How well do first-principles methods describe Li4UO5 (I4/m)?

### Lattice constant a
| source | value | notes |
|---|---|---|
| measured | 6.72 Å | 298 K, powder X-ray diffraction |
| measured | 6.736 Å | - |
| measured | 6.721 Å | tetragonal |
| DFT-HSE06 | 6.68 Å | calculated |
| DFT-PBEsol | 6.683 Å | calculated |
| DFT-r2SCAN | 6.689 Å | calculated |

### Formation energy
| source | value | notes |
|---|---|---|
| measured | -2639.4 kJ/mol, or -2.7356 eV/atom | formation enthalpy, 298.15 K, solution calorimetry |
| SOGGA11 | -2.207 eV/atom | calculated |
| r2SCAN+D4 | -2.741 eV/atom | calculated |
| DFT-r2SCAN | -2.711 eV/atom | calculated |
| r2SCAN+U | -2.701 eV/atom | calculated |
| SevenNet-0+D3(BJ) (machine-learned potential) | -2.654 eV/atom | calculated |
| DFT-HSE06 | -2.648 eV/atom | calculated |
| r2SCAN+rVV10 | -2.734 eV/atom | calculated |
| DFT-PBEsol | -2.562 eV/atom | calculated |

### Lattice constant c
| source | value | notes |
|---|---|---|
| measured | 4.451 Å | tetragonal |
| measured | 4.457 Å | 298 K, powder neutron diffraction |
| DFT-PBEsol | 4.412 Å | calculated |
| DFT-r2SCAN | 4.44 Å | calculated |
| DFT-HSE06 | 4.443 Å | calculated |